Y2O2S (La2O3 type, P-3m1, Z = 1) | experimental | volume of the conventional unit cell 81 Å³
Ba3TiS5 (I4/mcm, Z = 4, diffraction) | experimental | volume of the conventional unit cell 986 Å³